Simulation summary

Compound & Space group & Case & observed & Theory & Remark & Result \\
\hline
Cs$_{2}$RbBi$_{2}$Cl$_{9}$ & P321 & - & - & r2SCAN+rVV10 & - & in-plane (ab) electron effective mass 0.60 m_0; m$_{e}$*[001] 1.3 m_0 \\
Lu$_{2}$AlSi$_{2}$ & Immm & - & - & HSE06 & - & formation enthalpy -0.74 eV per atom \\
åkermanite-type Ba$_{2}$MnGe$_{2}$O$_{7}$ & - & - & - & r2SCAN+U & - & net spin moment 0.00 μ_B/atom \\
diindium trisulfide (In$_{2}$S$_{3}$) & Cc & - & In2S3 (I41/amd): bulk modulus 57 GPa (powder, 300 K, synchrotron X-ray diffraction in a diamond anvil cell) & r2SCAN+rVV10 & - & bulk elastic modulus 29 GPa \\
Ba$_{4}$Nb$_{2}$O$_{9}$ & P6$_{3}$/m & missing barium atom, 4f position, fractional coordinates 1/3, 2/3, 0.14 & - & r2SCAN with HSE06 band edges & further charges may be stable & ZPL position for electron capture by a center of charge 0 3.49 eV \\
NbMnCoPt & Pmmm & - & - & r²SCAN & - & niobium electric field gradient (V$_{zz}$) 2.04 ×10²¹ V/m²; magnitude of the Nb quadrupole coupling constant 15.8 MHz; highest nuclear quadrupole resonance frequency of niobium 2.55 MHz; manganese electric field gradient (V$_{zz}$) -1.32 ×10²¹ V/m² \\
AgSe3I & Pmna & at 300 K & - & r2SCAN+rVV10 & - & frequency at which the normalised accumulated lattice thermal conductivity for 100 nm crystallites reaches 50% 20 cm^-1; frequency at which the normalised accumulated lattice thermal conductivity for 100 nm crystallites reaches 90% 47 cm^-1 \\
Mo$_{2}$O$_{2}$ICl$_{7}$ & P1 & +0.75% isotropic strain within the (100) plane & - & HSE06 & - & computed lowest direct band-gap energy E$_{dir}$ 1.280 eV \\
Ba$_{4}$SiP$_{4}$ & P$\bar{4}$3n & - & - & LAK & - & average volume per atom 31.8 Å³ per atom \\
scandium oxide bromide (ScOBr) & Pmmn & Br_O + O_Br antisite pair, charge: 0 & - & r2SCAN+rVV10 & ends as another defect, in which an exchanged atom lies far from the site that it was given & E$_{f}$ (close antisite pair) 3.26 eV \\
Sc6Ru5Rh & Immm & - & - & r²SCAN & - & wavelength at the reflectance minimum 670 nm; R$_{min}$ at the reflectivity dip 32 % \\
Nb$_{2}$WMo$_{8}$ & C2/m & (0 0 1) slab, 20.4 Å slab & - & HSE06 & - & N(E) within ~0.2 eV of E$_{F}$ 0.516 states/eV per atom \\
Mg$_{3}$HfZr$_{2}$Ir$_{3}$Al$_{3}$ & Imm2 & - & - & PBEsol & doubtful & electron band mass 1.23 m_0 \\
Ba$_{5}$Sn$_{4}$ & C2/m & - & - & r²SCAN & - & lightness in the CIE L*a*b* color space 72; CIE 1976 a* coordinate -1; colour coordinate b* -1; C*$_{ab}$ 1 \\
KNa$_{2}$TlCl$_{6}$ & R3 & - & - & r2SCAN+rVV10 & - & energy spacing of the two uppermost valence bands 0.00 eV \\
N & Immm & at 1.5 GPa & - & r2SCAN+D3(BJ) & - & relative change in volume ΔV/V$_{0}$ -16.51 % \\